compound & space group & system & experiment & theory & remark & result \\
\hline
monoclinic VAu4 & C2/m, no. 12 & - & VAu4 (I4/m): ordered moment = 1 μB (for V, pulsed-field magnetization) & LDA & - & near-Fermi-level density of states (DOS, window half-width ≈ 0.4 eV) 0.795 states/eV per atom; max. atomic spin moment m_s 2.082 μB \\
orthorhombic BaYZn4 & Immm, no. 71 & - & - & MACE-MPA-0 (machine-learned potential) & doubtful: it relaxed to a cell whose proportions differ from the given one's by over 8%; without LO-TO splitting & highest-frequency Γ mode without LO–TO splitting 141 1/cm \\
LiBa2N & P42/nmc & (001) surface, ending in BaN over Ba & - & r²SCAN+rVV10 & - & Δz of surface N (positive away from the slab center) -0.28 angstrom; Δz of surface Ba (positive away from the slab center) -0.11 angstrom \\
orthorhombic RbLi2BrCl2 & Immm, no. 71 & -1.6% [010] uniaxial strain & - & LDA & - & theoretical minimum direct energy gap 4.867 eV \\